Sr₂Cu₂BiSb (C2/m, #12) was studied in HSEsol, where its calculated electronic band gap equals 0.3 eV.
Within DFT-HSE06, K₃La₃TiS₈ (R3̄m, #166) is found to have a calculated electronic band gap of 2.5 eV.
Au₅Zn (Cmmm, #65) was studied in DFT-r2SCAN, where its calculated electronic band gap equals 0.0 eV.
Within DFT-HSE06, Sr₁₀N₅BrCl₄ (R3̄m, #166) is found to have a calculated electronic band gap of 2.9 eV.
Bi3SbTe6 (P21/m) was studied in r2SCAN+rVV10, where its calculated electronic band gap equals 0.8 eV.
LiYBr₄ (C2/m, #12) was studied in HSE06+D3, where its calculated electronic band gap equals 4.3 eV.
Ba2Ir3O9 (I23) was studied in DFT-r2SCAN, where its calculated electronic band gap equals 0.0 eV.
Within DFT-HSE06, TiGeO₄ (I4₁md, #109) is found to have a calculated electronic band gap of 3.2 eV.
Within DFT-r2SCAN, Mg2GaSi (Amm2) (-0.75% uniaxial strain along [100]) is found to have a calculated electronic band gap of 0.0 eV.
Within DFT-HSE06, a (112̄0)-oriented LuPtP surface (P6̄m2, #187) (10.1 Å slab) is found to have a calculated electronic band gap of 0.0 eV.
Within DFT-HSE06, Y₂PtGe₂ (P4/mbm, #127) is found to have a calculated electronic band gap of 0.0 eV.
Within DFT-r2SCAN, LaMnSbO₆ (P312, #149) is found to have a calculated electronic band gap of 2.6 eV.
Within DFT-r2SCAN, Cu2AuZn2 (C2/m) is found to have a calculated electronic band gap of 0.0 eV.
Cu₄ZrS₄ (I4̄2m, #121) was studied in DFT-r2SCAN, where its calculated electronic band gap equals 1.9 eV.
Within GW (G₀W₀@r2SCAN), CaLa₂PtO₆ (P2₁/c, #14) is found to have a calculated electronic band gap of 4.4 eV.
Cu₂HgTiS₄ (I4̄2m, #121) (ε_[100] = +1.5%, uniaxial) was studied in PBE0, where its calculated electronic band gap equals 2.0 eV.
Rb₂FeTe₂ (Ibam, #72) was studied in DFT-HSE06, where its calculated electronic band gap equals 2.2 eV.
CsAuH2 (R-3m) was studied in DFT-HSE06, where its calculated electronic band gap equals 4.2 eV.
CsYSiS₄ (P2₁, #4) was studied in DFT-HSE06, where its calculated electronic band gap equals 3.9 eV. As measured, CsYSiS4 (orthorhombic) has a band gap of 3.8 eV.
InMoSbO₆ (P4₂nm, #102) was studied in DFT-HSE06, where its calculated electronic band gap equals 1.9 eV. As measured, InMoSbO6 (orthorhombic layered van der Waals oxide, P21212) has a band gap of 2.9 eV (powder, UV-vis-NIR diffuse reflectance).
Fe₃Ga₂Si₃ (P1̄, #2) was studied in DFT-HSE06, where its calculated electronic band gap equals 0.3 eV.
Within DFT-HSE06, Na₈Mg₂In₄SnGeTeSe₄S₁₁ (P1, #1) is found to have a calculated electronic band gap of 0.7 eV.
SrCaZr₂O₆ (Imm2, #44) (in the unit cell of SrCaTi₂O₆) was studied in rSCAN, where its calculated electronic band gap equals 4.6 eV.
Within DFT-HSE06, NaP4N7 (C2/c) is found to have a calculated electronic band gap of 5.8 eV.
Within HSEsol, TiAl₂ (Cmcm, #63) (in the unit cell of TiSi₂) is found to have a calculated electronic band gap of 0.0 eV.
Sn₃O₄ (P2₁/c, #14) ((100)-plane biaxial strain: +3%) was studied in SG4, where its calculated electronic band gap equals 1.8 eV. Measurements on Sn3O4 (P21/c) find a band gap of 2.61 eV (nanostructure, diffuse reflectance).
RhSbTe (P2₁3, #198) was studied in DFT-HSE06, where its calculated electronic band gap equals 0.8 eV.
Sr₃In₁₁ (Immm, #71) was studied in DFT-r2SCAN, where its calculated electronic band gap equals 0.0 eV.
Within GW (G₀W₀@r2SCAN), tetragonal BaWO₄ is found to have a calculated electronic band gap of 7.3 eV.
Within DFT-HSE06, Rb₃Ag₂CoF₉ (C2/m, #12) is found to have a calculated electronic band gap of 0.1 eV.
KBi₂CuS₄ (Cmc2₁, #36) was studied in DFT-r2SCAN, where its calculated electronic band gap equals 0.9 eV.
K₂NaUBr₈ (P2/m, #10) was studied in DFT-HSE06, where its calculated electronic band gap equals 1.7 eV.